r2SCAN meta-GGA run on Ag2Sc2ZrS6 (silver scandium zirconium sulfide) [P-31m] finished: phonon entropy Sph(50 K) = 52 J/(mol K), phonon entropy Sph(100 K) = 128 J/(mol K), phonon entropy Sph(200 K) = 263 J/(mol K), phonon entropy Sph(298 K) = 359 J/(mol K), phonon entropy Sph(600 K) = 542 J/(mol K), phonon entropy Sph(1000 K) = 681 J/(mol K)
r2SCAN+rVV10 run on FeVSe2 (iron vanadium selenide) [P-4m2] finished: constant-volume heat capacity at 50 K = 27.2 J/(mol K), constant-volume heat capacity at 100 K = 58.8 J/(mol K), constant-volume heat capacity at 200 K = 84.8 J/(mol K), constant-volume heat capacity at 298 K = 92.4 J/(mol K), constant-volume heat capacity at 600 K = 98.0 J/(mol K), constant-volume heat capacity at 1000 K = 99.2 J/(mol K)
r2SCAN meta-GGA run on V2C [Pbcn] finished: electron-phonon coupling strength = 0.31, Σλ_ν/λ for the three lowest phonon branches (ν = 1–3) = 23 %, critical temperature for superconductivity = 0.00 K, anisotropic superconducting transition temperature = 0.00 K, phonon-enhanced Sommerfeld coefficient = 4.3 mJ/(K² mol of formula units), total density of states at EF (spin up + spin down) = 0.46 per eV per atom [experimental value: VC0.5 (alloy, orthorhombic, Pbcn): Sommerfeld coefficient 2.27 mJ/(mol K²)]
PBEsol+DMFT run on delafossite PdCoO2 [R-3m] finished: Sommerfeld constant = 1.444 mJ/(mol K²) [experimental value: Sommerfeld coefficient 1.28 mJ/(mol K²)]
PBEsol+DMFT run on Ta3MoN4 (tantalum molybdenum nitride) [P-6m2] finished: Sommerfeld constant = 9.528 mJ/(mol K²)
PBEsol+DMFT run on BaPbTiNbO6 [I4/mmm], 4.5 GPa finished: Sommerfeld constant = 8.01 mJ/(mol K²)
r2SCAN meta-GGA run on NaBN2H6 [P21/c] finished: constant-volume heat capacity at 50 K = 21 J/(mol K), constant-volume heat capacity at 100 K = 49 J/(mol K), constant-volume heat capacity at 200 K = 80 J/(mol K), constant-volume heat capacity at 298 K = 103 J/(mol K), constant-volume heat capacity at 600 K = 155 J/(mol K), constant-volume heat capacity at 1000 K = 193 J/(mol K)
r2SCAN meta-GGA run on La6RhO12 (lanthanum rhodium oxide) [R-3] finished: phonon entropy Sph(50 K) = 36 J/(mol K), phonon entropy Sph(100 K) = 127 J/(mol K), phonon entropy Sph(200 K) = 314 J/(mol K), phonon entropy Sph(298 K) = 460 J/(mol K), phonon entropy Sph(600 K) = 762 J/(mol K), phonon entropy Sph(1000 K) = 998 J/(mol K)
r2SCAN+rVV10 run on Al0.5Y0.5O0.93N0.38 glass (remark: a learned potential made the glass) finished: vibrational entropy at 300 K = 2.12 k_B per atom, zero point energy EZP = 75.3 meV per atom
r2SCAN meta-GGA run on intermetallic Y4Rh7Bi6 [Im-3m] finished: convex hull distance ΔE_hull = 6 meV per atom, atomization energy per atom = 4.66 eV/atom, DOS at the Fermi level = 0.47 per eV per atom, γ_band = 18.7 mJ/(mol K²), calculated density = 10.86 g/cm3, ΔEf with SOC = -0.598 eV/atom
PBEsol+DMFT run on TiCo2Se3 [P21/m] finished: Sommerfeld constant = 60.96 mJ/(mol K²)
r2SCAN meta-GGA run on ZrNi [Pnma] finished: convex hull distance ΔE_hull = 11 meV per atom, atomization energy per atom = 5.62 eV/atom, DOS at the Fermi level = 0.58 per eV per atom, γ_band = 2.76 mJ/(mol K²), calculated density = 7.52 g/cm3 [experimental value: ZrNi (B33 (CrB type), Cmcm): cohesive energy 5.88 eV per atom; ZrNi (CrB type, Cmcm): Sommerfeld coefficient 4 mJ/(mol K²)]
r2SCAN meta-GGA run on Sr2RhPd4Sb3 (strontium rhodium palladium antimonide) [P-4m2] finished: convex hull distance ΔE_hull = 113 meV per atom, atomization energy per atom = 3.98 eV/atom, DOS at the Fermi level = 0.70 per eV per atom, γ_band = 16.6 mJ/(mol K²), calculated density = 8.06 g/cm3, ΔEf with SOC = -0.672 eV/atom
r2SCAN+rVV10 run on SiO2–Al2O3 glass (88.3 mol% SiO2, 11.7 mol% Al2O3) (remark: a learned potential made the glass) finished: vibrational entropy at 300 K = 1.70 k_B per atom, zero point energy EZP = 102 meV per atom
PBEsol+DMFT run on Sn2VMo2Se10 (tin vanadium molybdenum selenide) [P-3m1], using the Sn2VMo2S10 cell parameters finished: Sommerfeld constant = 27.78 mJ/(mol K²)
PBEsol+DMFT run on HfCo2Ga [P42/mmc] finished: Sommerfeld constant = 11.084 mJ/(mol K²)
r2SCAN+rVV10 run on Ba4BiOTe [Cmcm] finished: convex hull distance ΔE_hull = 70 meV per atom, atomization energy per atom = 4.22 eV/atom, DOS at the Fermi level = 0.68 per eV per atom, γ_band = 11.20 mJ/(mol K²), calculated density = 5.91 g/cm3, ΔEf with SOC = -1.807 eV/atom
r2SCAN+U run on Cr2F5 (chromium fluoride) [C2/c] finished: constant-volume heat capacity at 50 K = 25.9 J/(mol K), constant-volume heat capacity at 100 K = 67.2 J/(mol K), constant-volume heat capacity at 200 K = 118.3 J/(mol K), constant-volume heat capacity at 298 K = 142.1 J/(mol K), constant-volume heat capacity at 600 K = 165.2 J/(mol K), constant-volume heat capacity at 1000 K = 170.8 J/(mol K)
r2SCAN meta-GGA run on SrWON2 [Pca21] finished: phonon entropy Sph(50 K) = 8.5 J/(mol K), phonon entropy Sph(100 K) = 30.5 J/(mol K), phonon entropy Sph(200 K) = 74.0 J/(mol K), phonon entropy Sph(298 K) = 109.0 J/(mol K), phonon entropy Sph(600 K) = 183.5 J/(mol K), phonon entropy Sph(1000 K) = 243.5 J/(mol K)
r2SCAN meta-GGA run on intermetallic MoNiPt2 [I4/mmm] finished: convex hull distance ΔE_hull = 35 meV per atom, atomization energy per atom = 5.67 eV/atom, DOS at the Fermi level = 0.69 per eV per atom, γ_band = 6.48 mJ/(mol K²), calculated density = 16.1 g/cm3, ΔEf with SOC = -0.249 eV/atom
PBEsol+DMFT run on Ru2Co3 [C2/m], (100) surface, 3.6 Å film finished: Sommerfeld constant = 170.95 mJ/(mol K²)
r2SCAN meta-GGA run on intermetallic ScRhIrGa [Pmmm] finished: convex hull distance ΔE_hull = 19 meV per atom, atomization energy per atom = 5.80 eV/atom, DOS at the Fermi level = 0.13 per eV per atom, γ_band = 1.20 mJ/(mol K²), calculated density = 11.41 g/cm3, ΔEf with SOC = -0.926 eV/atom
r2SCAN+rVV10 run on BaNiSn [C2/m] finished: convex hull distance ΔE_hull = 140 meV per atom, atomization energy per atom = 3.97 eV/atom, DOS at the Fermi level = 0.96 per eV per atom, γ_band = 6.75 mJ/(mol K²), calculated density = 6.38 g/cm3, ΔEf with SOC = -0.441 eV/atom
r2SCAN meta-GGA run on Hf3Zr3PtBi2 [P-62m] finished: convex hull distance ΔE_hull = 0.0 meV per atom, atomization energy per atom = 5.73 eV/atom, DOS at the Fermi level = 0.56 per eV per atom, γ_band = 11.79 mJ/(mol K²), calculated density = 11.74 g/cm3, ΔEf with SOC = -0.559 eV/atom
r2SCAN meta-GGA run on TiW2AlC2 (titanium tungsten aluminum carbide) [P63/mmc] finished: convex hull distance ΔE_hull = 22 meV per atom, atomization energy per atom = 7.01 eV/atom, DOS at the Fermi level = 0.45 per eV per atom, γ_band = 6.42 mJ/(mol K²), calculated density = 10.7 g/cm3, ΔEf with SOC = -0.418 eV/atom
r2SCAN meta-GGA run on intermetallic PdPt12Zn3 [P4/mmm] finished: convex hull distance ΔE_hull = 0.0 meV per atom, atomization energy per atom = 5.09 eV/atom, DOS at the Fermi level = 0.79 per eV per atom, γ_band = 29.6 mJ/(mol K²), calculated density = 18.46 g/cm3, ΔEf with SOC = -0.276 eV/atom
PBEsol+DMFT run on Hf2TiCrN4 (hafnium titanium chromium nitride) [Imma], ordering with Imma symmetry, 46% of pairs unlike finished: Sommerfeld constant = 25.808 mJ/(mol K²)
r2SCAN meta-GGA run on EuTi(PO4)2 [C2] finished: convex hull distance ΔE_hull = 6 meV per atom, atomization energy per atom = 5.97 eV/atom, DOS at the Fermi level = 0.35 per eV per atom, γ_band = 9.8 mJ/(mol K²), calculated density = 4.27 g/cm3
PBEsol+DMFT run on Ti6C2N [P42/mnm] finished: Sommerfeld constant = 18.639 mJ/(mol K²)
r2SCAN+U run on Ba2Co(BO3)2 [C2/m] finished: constant-volume heat capacity at 50 K = 42 J/(mol K), constant-volume heat capacity at 100 K = 99 J/(mol K), constant-volume heat capacity at 200 K = 160 J/(mol K), constant-volume heat capacity at 298 K = 192 J/(mol K), constant-volume heat capacity at 600 K = 241 J/(mol K), constant-volume heat capacity at 1000 K = 260 J/(mol K)
r2SCAN meta-GGA run on CaFe2O4-type BaLa2O4 finished: phonon entropy Sph(50 K) = 21.0 J/(mol K), phonon entropy Sph(100 K) = 65.1 J/(mol K), phonon entropy Sph(200 K) = 144.9 J/(mol K), phonon entropy Sph(298 K) = 204.4 J/(mol K), phonon entropy Sph(600 K) = 318.5 J/(mol K), phonon entropy Sph(1000 K) = 406.0 J/(mol K)
r2SCAN meta-GGA run on ThSiH [Cmcm] finished: convex hull distance ΔE_hull = 0.0 meV per atom, atomization energy per atom = 5.01 eV/atom, DOS at the Fermi level = 0.41 per eV per atom, γ_band = 2.91 mJ/(mol K²), calculated density = 8.64 g/cm3, ΔEf with SOC = -0.698 eV/atom